DFT results

At the DFT (r2SCAN) level, CrCoRh<sub>2</sub> (#139) shows a spectral width of the hyperbolic regime of 0.00 eV and an avg. Im ε<sub>inter</sub> for λ from 800 to 2500 nm of 46.
At the a dielectric-dependent hybrid with spin–orbit coupling level, PbTiO3/CaHf0.25Sn0.75O3 on SrTiO3(001) (remark: this method failed a lab check: barrier for electrons) shows a barrier height for electrons going from the first layer to the second layer of 1.674 eV.
At the r2SCAN+rVV10 level, CdSnAsP (#9) shows a C46 of -0.1 GPa.
At the DFT (r2SCAN) level, Sc<sub>2</sub>CuAgSn<sub>2</sub> (#156) shows a R at λ = 450 nm of 48 %, a R at λ = 550 nm of 52 %, a R at λ = 633 nm of 57 % and a R at λ = 650 nm of 57 %.
At the DFT (r2SCAN) level, MgZn4Al2 (I4/mmm) shows a cell volume per atom of 16 Å3/atom.
According to r2SCAN+rVV10, CsMgPdCl6 (C2) has a J<sub>s</sub> of 0.043 T.
At the DFT (r2SCAN) level, La<sub>3</sub>BiO<sub>6</sub> (#148) shows a volumetric mass density of 6.61 g/cm3, a formation energy ΔE<sub>cp</sub> relative to the most competing phases of 56 meV/atom and a crystal binding energy relative to isolated atoms of 6.17 eV/atom.
At the r2SCAN+U level, tetragonal CeVO<sub>4</sub> (#141) shows a C11 of 201 GPa, a C12 of 33.8 GPa, a C13 of 73.8 GPa, a C33 of 290 GPa, a C44 of 38.2 GPa and a C66 of 7.5 GPa.
At the r2SCAN+rVV10 level, K2PuS3 (C2/m) shows a N<sub>V</sub> (300 K) of 1.3e+20 cm^-3, an E(VB) − E(VB−1) in the spin channel of the valence-band maximum of 0.01 eV and a depth of the opposite-spin valence-band top below the VBM of 0.73 eV.
According to DFT (r2SCAN), HfCo<sub>4</sub>Pd (#216) has an electric field gradient V<sub>zz</sub> at Hf of 0.00 ×10²¹ V/m², an electric field gradient V<sub>zz</sub> at Co of -3.80 ×10²¹ V/m², an electric field gradient asymmetry η at the cobalt nucleus of 0.00, an absolute value of eQV_zz/h at the cobalt nucleus of 38.6 MHz, a highest NQR transition frequency for Co of 8.27 MHz and an electric field gradient V<sub>zz</sub> at Pd of 0.00 ×10²¹ V/m².
According to DFT (r2SCAN), Nb<sub>6</sub>P<sub>2</sub>N (#12) has a resistivity–mean free path product along the worst axis of 16.8 ×10⁻¹⁶ Ω m².
According to r2SCAN+rVV10 with HSE06 band edges, F-43m ZnSe(110) on Fddd Sc2Se3(001) has a barrier height for holes going from the film to the substrate of -0.364 eV and a barrier height for electrons going from the substrate to the film of 0.728 eV.
At the rev-vdW-DF2 level, Ti<sub>2</sub>Pt<sub>3</sub>S<sub>4</sub>Se<sub>6</sub> (#156) (P = 8 GPa) shows a cell volume per atom of 18 Å3/atom.
At the r2SCAN+rVV10 shifted to the HSE06 gap level, C<sub>7</sub>H<sub>4</sub>N<sub>4</sub>S (#14) shows an index of refraction at 40° to the a-axis for a wavelength of 589 nm of 1.54, an index of refraction at 589 nm for light polarized 41° from the c-axis of 2.20 and a n (E ∥ b, λ = 589 nm) of 2.22.
According to DFT (r2SCAN), ordered Hf<sub>2</sub>CSe<sub>0.5</sub>S<sub>0.5</sub> (#187) has an E<sub>form</sub> of -1.4 eV/atom.
According to hybrid DFT (HSE06), Ag<sub>2</sub>HgSiS<sub>4</sub> (#31) has a calculated bandgap of 1.7 eV.
At the DFT (r2SCAN) level, SrCu<sub>2</sub>GeS<sub>4</sub> (#154) shows a most intense Raman peak of 358 1/cm, a percentage of the total Raman spectral area in the strongest line of 54, a Raman scattering efficiency of the most intense mode of 8900 ×10⁻⁹ per cm per sr, a total Raman scattering efficiency S of 16000 ×10⁻⁹ per cm per sr and an orientationally averaged clamped-ion permittivity of 6.95.
At the DFT (r2SCAN) level, a random alloy of SrZr0.75Ru0.25O3 (Pnma) shows an average Zr–O nearest-neighbor distance of 2.09 Å and an average Ru–O nearest-neighbor distance of 2.01 Å.
According to SevenNet-0 (machine-learned potential), ErPtO<sub>2</sub> (#166) has a softest optical mode frequency at q = 0 (negative if unstable) of 74.37 1/cm.
According to DFT-PBEsol, ZnGa<sub>2</sub>SeTe<sub>3</sub> (#1) has a conduction-band effective mass of 0.18 m_e.
At the r2SCAN+D4 level, Lu<sub>2</sub>Te<sub>3</sub> (#12) shows a cell volume per atom of 33 Å3/atom.
According to DFT (r2SCAN), Sc<sub>5</sub>Sb<sub>4</sub>S (#139) has a Sc 3d PDOS at E<sub>F</sub> (states/eV/Sc atom) of 0.42, a Sb 5s PDOS at E<sub>F</sub> (states/eV/Sb atom) of 0.002, a Sb 5p PDOS at E<sub>F</sub> (states/eV/Sb atom) of 0.091 and a S 3p PDOS at E<sub>F</sub> (states/eV/S atom) of 0.033.
At the r2SCAN+U level, BaTi6O12 (P-1) shows an effective mass of holes at an angle of 9° to [110] of 3.4 m_e, a m<sub>h</sub>* (6° from c*) of 18 m_e and an effective mass of holes at an angle of 7° to [1−10] of 30 m_e.
At the r2SCAN+rVV10 level, ordered PtTe<sub>0.5</sub>Se<sub>0.5</sub> (#160) shows an imaginary part of the dielectric constant due to interband transitions at 0.5 eV of 38, an imaginary part of the dielectric constant due to interband transitions at 0.75 eV of 20, an imaginary part of the dielectric constant due to interband transitions at 1 eV of 21, an imaginary part of the dielectric constant due to interband transitions at 1.25 eV of 26, an imaginary part of the dielectric constant due to interband transitions at 1.5 eV of 19 and an imaginary part of the dielectric constant due to interband transitions at 2 eV of 24.
At the DFT (r2SCAN) level, the (111) surface of InCr2Se4 (Fd-3m) (ending in half a plane of Cr over In) shows a change in distance of the outermost Cr atoms from the slab midplane on relaxation of -0.59 Å.
According to DFT (r2SCAN), BaMgSi (P4/nmm) has a cell volume per atom of 28 Å3/atom. As measured, BaMgSi (P4/nmm) has a volume of 27.88 Å³/atom (diffraction).
According to hybrid DFT (HSE06), (NH4)2Cd3(SO4)3(OH)2·2H2O (Cmc21) has a calculated bandgap of 5.4 eV.
According to DFT (r2SCAN), a neutral Ir-on-Zn antisite (Ir<sub>Zn</sub>) in Ir<sub>7</sub>Zn (#225) (simulation box of 32 atoms) has a mean outward relaxation of the nearest neighbours around the defect of -0.012 Å and a maximum atomic displacement in the host lattice of 0.012 Å.
At the DFT (r2SCAN) level, the Pd–Zr exchange defect in eta-carbide-type Zr<sub>4</sub>Pd<sub>2</sub>O (charge: 0) shows an antisite pair formation energy (nearby sites) of 0.93 eV.
At the strained cells' levels (r2SCAN, without spin-orbit coupling) level, CaSb<sub>2</sub>Te<sub>4</sub> (#166) shows a deformation potential E<sub>def</sub> of the valence band of 4.8 eV.
At the rVV10 level, OsO<sub>2</sub>F<sub>4</sub> (#169) (biaxial ε<sub>∥</sub> = +1%, (0001) plane) shows a conduction-band effective mass of 3.54 m_e.
At the hybrid DFT (HSE06) level, K<sub>2</sub>NaGaP<sub>2</sub> (#72) shows a calculated minimum direct energy gap of 2.12 eV, a calculated band-gap energy (incl. SOC) of 2.11 eV, a volumetric mass density of 2.52 g/cm3 and a formation energy ΔE<sub>cp</sub> relative to the most competing phases of -46 meV/atom. In experiments on it, the density is 2.521 g/cm³ (orthorhombic, X-ray density).